According to GGA-PBEsol, ordered Ga0.625In0.375P [P3m1] has a lowest zone-center optical phonon frequency (negative if imaginary) of 31.62 cm^-1.
At the r²SCAN level, the (101) surface of Cu2GeTeS2 [Imm2] (remark: may be polar) shows a surface energy γ of 0.37 J/m².
At the GGA-PBEsol level, As2SiSr [I-42d] (remark: doubtful) shows a total (electronic + ionic) dielectric constant of 19.1.
At the r²SCAN level, Cs3Sc2ZrTe6 [C2/m] shows a Curie–Weiss temperature of 10 K.
According to MACE-MPA-0 (machine-learned potential), AgBa2Bi2Cu [P-6m2] has a volume per atom of 32.3 Å³ per atom.
At the HISS+SOC level, a (010) slab of IrNiY2 [P21/m] (slab thickness = 8.1 Å) shows a near-Fermi-level density of states (DOS, window half-width ≈ 0.2 eV) of 0.508 states/eV per atom.
At the G0W0 from r2SCAN (with r2SCAN's spin-orbit coupling added) level, InSe [C2/m] shows a calculated E_g^dir (G0W0+SOC) of 2.33 eV and a smallest vertical gap minus band gap by single-shot GW including spin-orbit effects of 0.03 eV.
At the r²SCAN level, Cd3La2Sn3 [Pmmm] shows an orbital-resolved DOS at E_F for La 5d (eV⁻¹ per La atom) of 0.75, an orbital-resolved DOS at E_F for La 4f (eV⁻¹ per La atom) of 0.13, an orbital-resolved DOS at E_F for Cd 4d (eV⁻¹ per Cd atom) of 0.008, an orbital-resolved DOS at E_F for Sn 5s (eV⁻¹ per Sn atom) of 0.046 and an orbital-resolved DOS at E_F for Sn 5p (eV⁻¹ per Sn atom) of 0.34.
According to r²SCAN, La3Al4Si6 [P-3m1] has an Im ε_inter at ħω = 0.5 eV of 48, an Im ε_inter at ħω = 0.75 eV of 28, an Im ε_inter at ħω = 1 eV of 14, an Im ε_inter at ħω = 1.25 eV of 12, an Im ε_inter at ħω = 1.5 eV of 18 and an Im ε_inter at ħω = 2 eV of 14.
At the r²SCAN level, YCo2Al2 [I4/mmm] shows a resistivity–mean free path product along the worst axis of 595 ×10⁻¹⁶ Ω m².
At the r2SCAN+rVV10 level, ordered Hf0.75Zr0.25S2 [R-3m] shows a F_vib(50 K) of 39 meV per atom, a F_vib(100 K) of 36 meV per atom, a F_vib(200 K) of 20 meV per atom, a F_vib(298 K) of -6 meV per atom, a F_vib(600 K) of -127 meV per atom and a F_vib(1000 K) of -346 meV per atom.
At the HSE06 level, AcNa2S3TeY [Pm] shows a calculated band gap of 2.68 eV.
According to r²SCAN, Hf2OTi2 [P4/mmm] (+2% [110] uniaxial strain, lateral dimensions fixed) has a lowest zone-center optical phonon frequency (negative if imaginary) of 131.2 cm^-1.
At the r²SCAN level, Zr3GeO8 [I-42m] shows an electron polaron level below the CBM of 1.30 eV, an E_ST (electron) of 0.50 eV and a Zr-centered electron polaron level depth of 1.30 eV.
According to HSE06, ordered Mg0.25Zn0.75Te [P-4m2] has a calculated lowest direct bandgap of 2.45 eV and a calculated band-gap energy (incl. SOC) of 2.15 eV. In experiments on Mg0.25Zn0.75Te (alloy, F-43m), the band gap is 2.4 eV (UV-vis-NIR transmittance).
According to N12-SX, a (100) slab of H3Na2Rb [Immm] (slab thickness = 7.6 Å) has a calculated band gap of 3.32 eV.
According to r²SCAN, Co3RuY2 [R-3m] has a saturation magnetisation μ_0M_s of 0.53 T and a spin polarization ratio at the Fermi level of -34 %.
At the r²SCAN level, GaLi2Mg3Pt2 [P-4m2] shows a reflectivity for light of wavelength 450 nm of 51 %, a reflectivity for light of wavelength 550 nm of 76 %, a reflectivity for light of wavelength 633 nm of 82 % and a reflectivity for light of wavelength 650 nm of 83 %.
At the r²SCAN level, Hf3Co2Zn3 [P-62m] shows a mean-field ordering temperature of 348 K and a fastest spin-wave speed of 78 km/s.
According to r²SCAN, Ru-99 Mossbauer data on Al3Ru2Zn [P4/mmm] has a δ(Ru) relative to metallic Ru of -0.44 mm/s and a Ru quadrupole interaction eQV_zz of 0.03 mm/s.
According to r²SCAN, K3S6TiU2 [C2/m] has a normalized first moment of the occupied Ti 3d projected density of states about E_F of -1.90 eV, a 3p-projected electron count per S site in the occupied bands of 4.8 and a normalized first moment of the occupied S 3p projected density of states about E_F of -3.81 eV.
According to r²SCAN, Ba3In4Mg2 [C2/m] has a stiffness coefficient c46 of -2.6 GPa.
At the r²SCAN level, Ga2Ir4ScZn [P4/mmm] shows a real part of the dielectric function at 633 nm of 9.7 and an ε″(633 nm) of 15.
According to r2SCAN+U shifted to the HSE06 gap, Sr3Ce(CO3)3(PO4) [R3m] has a long-wavelength index of refraction of 1.63, a high-frequency dielectric constant ε_∞ of 2.66, an index of refraction at 589 nm of 1.64, a birefringence in the long-wavelength limit of 0.086, a birefringence value (Δn) at λ = 589 nm of 0.090 and an Abbe value of 85. Experiment gives Sr3Ce(CO3)3(PO4) (R3m) a refractive index of 1.708 (daqingshanite-(Ce), trigonal, single crystal, at 589 nm, in the basal plane).